{"compound": "tetragonal Nb6Ga2C", "space_group": "I4/mmm", "method": "PET-OMat-S (machine-learned potential)", "remark": "without LO-TO splitting", "highest zone-center phonon [cm-1]": 698}
{"compound": "Lu3NbO7", "space_group": "P-1", "method": "r²SCAN", "remark": "without LO-TO splitting", "highest zone-center phonon [cm-1]": 878}
{"compound": "orthorhombic Al3RhGa2", "space_group": "Immm", "method": "r²SCAN", "remark": "without LO-TO splitting", "highest zone-center phonon [cm-1]": 338}
{"compound": "cubic ErV2Al20", "space_group": "Fd-3m", "method": "r²SCAN", "remark": "without LO-TO splitting", "highest zone-center phonon [cm-1]": 442}
{"compound": "3R-AgInO2", "system": "-3% uniaxial strain along [11-20], other dimensions held", "method": "PBEsol", "remark": "without LO-TO splitting", "highest zone-center phonon [cm-1]": 622, "measured": "unstrained AgInO2 (3-layer polytype, R-3m): highest zone-centre phonon = 614 cm⁻¹ (powder, Raman)"}
{"compound": "Li4AgCl5", "space_group": "R3m", "method": "r²SCAN", "remark": "without LO-TO splitting", "highest zone-center phonon [cm-1]": 428}
{"compound": "RbNiSe2", "space_group": "I-4m2", "method": "HSE06", "remark": "without LO-TO splitting", "highest zone-center phonon [cm-1]": 296}
{"compound": "orthorhombic Na2NiGaF7", "space_group": "Imma", "method": "r²SCAN+U", "remark": "without LO-TO splitting", "highest zone-center phonon [cm-1]": 603}
{"compound": "monoclinic Mg2VN3", "space_group": "C2/c", "method": "PBEsol", "remark": "without LO-TO splitting", "highest zone-center phonon [cm-1]": 796}
{"compound": "Rb4SiCN4", "space_group": "C2/m", "system": "on the lattice of K4SiCN4", "method": "r²SCAN", "remark": "without LO-TO splitting", "highest zone-center phonon [cm-1]": 2009}
{"compound": "hexagonal Ba2Zn2Sb2O", "space_group": "P6_3/mmc", "method": "r²SCAN+rVV10", "remark": "without LO-TO splitting", "highest zone-center phonon [cm-1]": 517}
{"compound": "trigonal CdZnSeS", "space_group": "P3m1", "method": "r²SCAN", "remark": "without LO-TO splitting", "highest zone-center phonon [cm-1]": 278}